{"compound": "ScSi2 (scandium disilicide)", "space_group": "P6/mmm, No. 191", "method": "DFT (r2SCAN)", "density [g/cm³]": 3.33, "energy above competing phases [meV/atom]": 209, "cohesive energy [eV/atom]": 4.82, "states at Fermi level [per eV per atom]": 0.60}
{"compound": "L21 LuAu2In", "method": "DFT (PBE)", "volume [Å³/atom]": 20.8, "expt.": "volume 19.84 Å³/atom (diffraction)"}
{"compound": "BaIr2P2", "space_group": "I4/mmm, No. 139", "method": "BLYP", "density of states within about 0.2 eV of the Fermi level [states/eV per atom]": 0.545}
{"compound": "NbS2Cl2", "space_group": "C2/m, No. 12", "method": "optB86b-vdW", "density [g/cm³]": 3.51, "energy above competing phases [meV/atom]": -43, "expt.": "density 3.45 g/cm³ (monoclinic, X-ray density)"}
{"compound": "AgCuAl2", "space_group": "P2/m, No. 10", "method": "DFT (PBE)", "theoretical band gap [eV]": 0.00}
{"compound": "NbZnSb", "space_group": "P4/nmm, No. 129", "method": "r2SCAN+rVV10", "net moment [μB/atom]": 0.00}
{"compound": "zinc-blende aluminium arsenide", "space_group": "F-43m, No. 216", "system": "-1.6% (110) biaxial strain", "method": "GW (G0W0@PBE)", "theoretical smallest direct gap [eV]": 2.786, "expt.": "unstrained AlAs (zincblende, F-43m): smallest direct gap 3.14 eV (300 K, transmission)"}
{"compound": "Ba2ZnUO6", "space_group": "Fm-3m, No. 225", "method": "DFT (r2SCAN)", "energy of formation [eV/atom]": -3.02}
{"compound": "breithauptite (nickel monoantimonide)", "space_group": "P63/mmc, No. 194", "system": "+3% [0001] uniaxial strain", "method": "DFT (PBEsol)", "lowest optical phonon at the zone centre (negative if imaginary) [cm⁻¹]": 135.8, "resistivity from phonons at 300 K (in the basal plane) [μΩ cm]": 8.077, "resistivity from phonons at 300 K (along c) [μΩ cm]": 9.963, "electron-phonon coupling constant λ": 0.273, "electrons' mean free path at 300 K [nm]": 11.84}
{"compound": "Ti3Zn2B5", "space_group": "R-3m, No. 166", "method": "DFT (PBE)", "density [g/cm³]": 5.14, "energy above competing phases [meV/atom]": 42, "cohesive energy [eV/atom]": 5.73, "states at Fermi level [per eV per atom]": 0.28}
{"compound": "Zr2VWSe8", "system": "two-dimensional crystal", "method": "DFT (r2SCAN)", "remark": "not the ground state; doubtful", "largest spin moment on one atom [μB]": 1.558}
{"compound": "PbBi2Po2Te2", "space_group": "R-3m", "method": "r2SCAN+rVV10", "volume [Å³/atom]": 35.4}
{"compound": "ordered Hf0.5Ti0.5C", "space_group": "P4/mmm, No. 123", "method": "PET-OMat-S (machine-learned potential)", "shear modulus (Hill average) [GPa]": 159.8, "Young's modulus (Hill average) [GPa]": 390.2, "elastic constant C11 [GPa]": 444.5, "elastic constant C12 [GPa]": 145.4, "elastic constant C13 [GPa]": 110.0, "elastic constant C33 [GPa]": 478.5}
{"compound": "ZrHg5Cd3", "space_group": "I4mm, No. 107", "method": "r2SCAN+rVV10", "density [g/cm³]": 12.26, "energy above competing phases [meV/atom]": 41, "cohesive energy [eV/atom]": 1.57, "states at Fermi level [per eV per atom]": 0.39}
{"compound": "NpAuSn", "space_group": "F-43m", "method": "r2SCAN+rVV10", "density [g/cm³]": 11.72, "cohesive energy [eV/atom]": 4.66}
{"compound": "TlOCl (thallium(III) oxychloride)", "space_group": "Pmmn, No. 59", "method": "HSE06 with spin-orbit coupling", "excess of the least direct gap over the band gap by HSE06 with spin-orbit coupling [eV]": 0.31, "narrowing of HSE06's band gap by spin-orbit coupling [eV]": 0.00}
{"compound": "K2ZnMn2O7", "space_group": "P-421m, No. 113", "system": "j: 0.38, double counting: following, kelvin: 600", "method": "PBEsol+DMFT at 600 K with J = 0.38 eV, paramagnetic", "paramagnet's gap by DMFT [eV]": 0.4, "paramagnet's largest lasting local moment along one axis by DMFT [μB]": 1.5, "largest instantaneous local moment along one axis by DMFT [μB]": 2.09}
{"compound": "CaMg5Sb4", "space_group": "P-3m1", "method": "hybrid DFT (HSE06)", "theoretical least direct gap [eV]": 1.91}
{"compound": "ordered W0.5Mo0.5GeSi", "space_group": "Amm2, No. 38", "method": "DFT (PBE)", "energy of formation [eV/atom]": -0.20}
{"compound": "LiV2O4", "space_group": "P2/m, No. 10", "method": "DFT (r2SCAN)", "energy of formation [eV/atom]": -2.52}
{"compound": "rock-salt lead monotelluride", "space_group": "Fm-3m, No. 225", "method": "DFT (PBEsol)", "mean lattice thermal conductivity at 300 K [W/(m K)]": 2.531, "mean lattice thermal conductivity at 300 K with a single isotope of each element [W/(m K)]": 2.542, "expt.": "thermal conductivity 2.3 W/(m K) (altaite, 298 K)"}
{"compound": "AgCdSb2O7", "space_group": "P-4m2, No. 115", "method": "DFT (r2SCAN)", "volume [Å³/atom]": 12.4}
{"compound": "Cu2O, doped with 10^18.5 cm⁻³ Mg, grown at 850 °C with anion share 1", "method": "VASP (PBEsol)", "acceptor level [eV]": 0.145}
{"compound": "GaTeI", "space_group": "R3m, No. 160", "method": "DFT (r2SCAN)", "energy of formation [eV/atom]": -0.49}
{"compound": "NiMn2O4 (nickel manganite)", "space_group": "Imma, No. 74", "method": "PBE+U", "largest atomic moment [μB]": 3.94, "magnetisation [T]": 0.90, "lead of parallel spins over the best other order [meV per magnetic atom]": -38, "expt.": "NiMn2O4 (Fd-3m): saturation moment per atom 0.0943 μB (cation distribution parameter y = 0.80)"}
{"compound": "AgScTe2", "space_group": "R-3m", "method": "hybrid DFT (HSE06)", "theoretical band gap [eV]": 1.03}
{"compound": "TeO3 (tellurium(VI) oxide)", "space_group": "Fd-3m, No. 227", "method": "DFT (r2SCAN)", "energy of formation [eV/atom]": -0.90, "expt.": "TeO3 (R-3c): formation enthalpy -0.902 eV/atom (298 K)"}
{"compound": "Th2O(PO4)2 (dithorium oxide phosphate)", "space_group": "Cmce, No. 64", "method": "r2SCAN+rVV10", "net moment [μB/atom]": 0.00}
{"compound": "rock-salt HfN", "space_group": "Fm-3m", "system": "+1.6% uniaxial strain along [110]", "method": "DFT (PBEsol)", "density of states within about 0.2 eV of the Fermi level [states/eV per atom]": 0.302, "mean Fermi velocity [10⁵ m/s]": 10.89, "Drude plasma energy (mean over directions) [eV]": 9.229, "resistivity times mean free path, ρλ (mean over directions) [10⁻¹⁶ Ω m²]": 6.525, "energy relative to the unstrained cell [meV/atom]": 3.309, "uniaxial stress, positive in tension [GPa]": 5.720, "expt.": "HfN (Fm-3m): plasma energy 7.3 eV (film, 295 K, Drude-Lorentz fit to published optical spectra)"}
{"compound": "BaFe2Te3", "space_group": "Amm2, No. 38", "method": "r2SCAN+rVV10", "density [g/cm³]": 5.81, "energy above competing phases [meV/atom]": 36, "cohesive energy [eV/atom]": 4.00}
{"compound": "rhombohedral elemental antimony", "space_group": "R-3m, No. 166", "method": "DFT (PBEsol)", "lowest optical phonon at the zone centre (negative if imaginary) [cm⁻¹]": 91.91}
{"compound": "MoAg", "space_group": "Pmma, No. 51", "method": "DFT (r2SCAN)", "lowest optical phonon at the zone centre (negative if imaginary) [cm⁻¹]": -123.2}